{"formula": "SrNi", "sg": "Cmcm", "xc": "r2SCAN", "shear modulus G [GPa]": 17.4, "Young's modulus [GPa]": 44.5, "Poisson ratio (ν)": 0.28, "calculated density [g/cc]": 4.71, "bulk modulus B [GPa]": 30.4, "universal anisotropy index (5G_V/GR + KV/KR − 6)": 2.1}
{"formula": "scandium monoselenide", "sg": "Cmcm", "xc": "r2SCAN+rVV10", "mean Sc Bader volume [Å^3]": 12.3, "mean Se Bader volume [Å^3]": 32.5}
{"formula": "trigonal Ge5Sb2Te8", "xc": "HSE06", "computed minimum direct band gap [eV]": 0.51}
{"formula": "YPd2Ag", "sg": "Fm-3m", "xc": "r2SCAN", "PDOS(EF) of yttrium 4d orbitals per eV per atom of Y": 0.65, "PDOS(EF) of palladium 4d orbitals per eV per atom of Pd": 0.23, "PDOS(EF) of silver 4d orbitals per eV per atom of Ag": 0.065}
{"formula": "MnWN2", "sg": "R3m", "xc": "r2SCAN", "max. atomic moment [μB]": 3.49, "spontaneous magnetization [T]": 0.00, "FM stabilisation energy against the most favourable competing order [meV per magnetic atom]": -357}
{"formula": "SrMg5Sb4", "sg": "P-3m1", "xc": "HSE06 with spin–orbit coupling", "intrinsic a-axis thermopower at 600 K [μV K⁻¹]": -474, "intrinsic a-axis thermopower at 900 K [μV K⁻¹]": -349}
{"formula": "BaPt2ZnSn", "sg": "I-4m2", "xc": "r2SCAN", "shear modulus G [GPa]": 20.5, "Young's modulus [GPa]": 57.0, "Poisson ratio (ν)": 0.39, "calculated density [g/cc]": 10.4, "bulk modulus B [GPa]": 85.9, "universal anisotropy index (5G_V/GR + KV/KR − 6)": 1.2}
{"formula": "Rh2Au", "sg": "P-3m1", "case": "(01-11) face", "xc": "r2SCAN", "surface energy per unit area [J/m²]": 1.6}
{"formula": "ordered WSe1.5S0.5", "sg": "P-6m2", "xc": "r2SCAN+rVV10", "formation energy relative to the convex hull [meV per atom]": 10, "E_coh per atom [eV/atom]": 5.34, "calculated density [g/cc]": 8.81, "heat of formation with spin-orbit effects included [eV/atom]": -0.655}
{"formula": "CuCoMn4S8", "sg": "F-43m", "xc": "r2SCAN", "remark": "metallic, and in good metals electrons carry most of the heat", "K/G": 2.36, "speed of sound (longitudinal) [km s⁻¹]": 5.54, "speed of sound (transverse waves) [km s⁻¹]": 2.88, "average sound velocity [km s⁻¹]": 3.22, "Debye temp. [K]": 371, "κph,min [W/mK]": 0.94}
{"formula": "Mg5Ag2Ga", "sg": "Pbam", "xc": "r2SCAN", "worst-axis resistivity scaling figure of merit ρ0 × λ [×10⁻¹⁶ Ω m²]": 18.3}
{"formula": "CeZrSe4", "sg": "C2/m", "xc": "r2SCAN+rVV10 shifted to the HSE06 gap", "long-wavelength limit of the optical refractive index n∞": 2.90, "high-frequency dielectric constant": 8.43, "refractive index at 589 nm": 3.60, "Δn (long-wavelength limit)": 0.481, "birefringence Δn at 589 nm": 0.798, "photon energy hν at the 1 per micron onset of direct absorption [eV]": 1.92}
{"formula": "osmium dioxide", "sg": "Pbcn", "xc": "r2SCAN", "bulk elastic modulus [GPa]": 279}
{"formula": "Ca4TeSF4", "sg": "C2/m", "xc": "HISS", "computed Eg (direct) [eV]": 3.439}
{"formula": "Pt3In2", "sg": "P6_3/mmc", "case": "(0001) face", "xc": "RPBE", "ΔE_H (RPBE) [eV]": -0.39}
{"formula": "(H3O)BF4", "sg": "P-1", "xc": "HSE06", "computed energy band gap [eV]": 10.4}
{"formula": "Sr2Ag3Sn4Ge", "sg": "P-4m2", "xc": "r2SCAN", "Drude plasma frequency [eV]": 3.39, "root mean square (RMS) electron velocity on the Fermi surface [×10⁵ m/s]": 5.79, "bulk resistivity × electron mean free path [×10⁻¹⁶ Ω m²]": 28.4, "lowest Drude plasma frequency [eV]": 1.63, "largest principal plasma frequency [eV]": 3.99, "resistivity scaling figure of merit ρλ for the best axis [×10⁻¹⁶ Ω m²]": 21.5}
{"formula": "Rb3TlAc2O6", "sg": "C2/m", "xc": "r2SCAN", "effective mass of electrons [m_e]": 0.52}
{"formula": "MnPaO3", "sg": "R-3c", "xc": "r2SCAN+U", "spontaneous magnetization [T]": 0.63, "spin polarisation P(EF) [%]": -90}
{"formula": "MgZn2S2Se", "sg": "I-4m2", "xc": "PET-MAD-S 1.6 (machine-learned potential)", "average volume per atom [A^3/atom]": 22}
{"formula": "Tm2SiI2", "sg": "R-3m", "xc": "r2SCAN+rVV10", "dNN(Tm–Si) [Å]": 2.83, "dNN(Tm–I) [Å]": 3.10}
{"formula": "CsNa2TlCl4", "sg": "P2/m", "xc": "HSE06", "lowest zone-centre optic mode frequency (negative when imaginary) [1/cm]": 26.73}
{"formula": "CaTi2SnO6", "sg": "Amm2", "xc": "r2SCAN", "net magnetic moment μ [μB per atom]": 0.0}
{"formula": "La4NBrCl4", "sg": "C2/m", "xc": "r2SCAN+rVV10", "absorption cross section per unit volume of a small sphere in water from 400 to 700 nm [μm²/μm³]": 25, "absorption cross section per unit volume of a small sphere in water from 700 to 1350 nm [μm²/μm³]": 7.7}
{"formula": "SrCdS2O8", "sg": "P-3m1", "xc": "HSE06", "remark": "without LO-TO splitting", "highest phonon wavenumber at q = 0 (without LO–TO splitting) [1/cm]": 1226}
{"formula": "Pb3GeSn2", "sg": "P3m1", "xc": "optB88-vdW", "average volume per atom [A^3/atom]": 38}
{"formula": "Sc4C2SbP", "sg": "P-6m2", "case": "Bi substituting for Sb, 1 in 4", "xc": "r2SCAN-L", "remark": "doubtful: it includes the strain energy of another functional's geometry", "substitution energy E_sub [eV]": 0.3}
{"formula": "PbMn2SnO6", "sg": "R3", "xc": "HSE06", "computed energy band gap [eV]": 1.6}
{"formula": "zinc-blende BP", "sg": "F-43m", "xc": "r2SCAN", "remark": "without LO-TO splitting", "highest phonon wavenumber at q = 0 (without LO–TO splitting) [1/cm]": 818, "expt.": "highest zone-centre phonon 794 cm⁻¹ (zinc blende, 300 K, Raman scattering)"}
{"formula": "titanium mononitride", "xc": "PBE+D3", "C33 [GPa]": 648, "C44 [GPa]": 169, "C66 [GPa]": 169, "expt.": "C44 163 GPa (cubic)"}
{"formula": "chlorine pentafluoride", "sg": "Cmc2_1", "xc": "rVV10", "remark": "without LO-TO splitting", "highest phonon wavenumber at q = 0 (without LO–TO splitting) [1/cm]": 678}
{"formula": "Sr3ScIrO6", "sg": "R-3c", "xc": "r2SCAN", "ν of the strongest IR band [1/cm]": 394, "intensity of the strongest IR band [km/mol]": 1897, "combined IR intensity of all vibrational modes [km/mol]": 6936, "maximum polar LO phonon wavenumber [1/cm]": 638}